Calculated properties

CePd₂Si₂(100) surface in I4/mmm, slab thickness = 8.3 Å; PBEsol+SOC; electron work function 3.98 eV
LaInTeO₆(101̄2) surface in P3̄1c, O-terminated, with 2 O beneath, from the bulk band edges; r2SCAN meta-GGA; surface ionisation energy 7.32 eV
orthorhombic GeS, geometry optimized at the r²SCAN+rVV10 level; DFT (PBEsol) (remark: on the structure from r²SCAN+rVV10); high-frequency relative permittivity 12.4; vs expt.: electronic permittivity 14.8 (along c)
Ti2NiPtCu2Al2 in P-4m2; r2SCAN meta-GGA (remark: metallic, and in good metals electrons carry most of the heat); electronic thermal conductivity from the Wiedemann–Franz law at room temperature 12 W/(m·K); ratio of bulk to shear moduli (K/G) 2.90; speed of longitudinal sound waves 5.57 km s⁻¹; transverse elastic wave velocity vt 2.70 km s⁻¹; average sound velocity 3.04 km s⁻¹; TD 379 K; minimum lattice thermal conductivity κ_min 1.1 W/(m·K)